DFT results

Formula & Symmetry & experimental value & Theory & Remark & Bulk modulus K at the HSE06 level [GPa] & HSE06 shear modulus G [GPa] & Young's modulus calculated with HSE06 [GPa] \\
\hline
GaF3 & R-3c & bulk modulus = 28 GPa (powder, angle-dispersive X-ray diffraction up to 10 GPa) & DFT-HSE06 & relaxed again to a volume 10% larger than its try's & 35 & 47 & 97 \\
CsZr3F13 & R-3m & - & DFT-HSE06 & - & 37 & 18 & 47 \\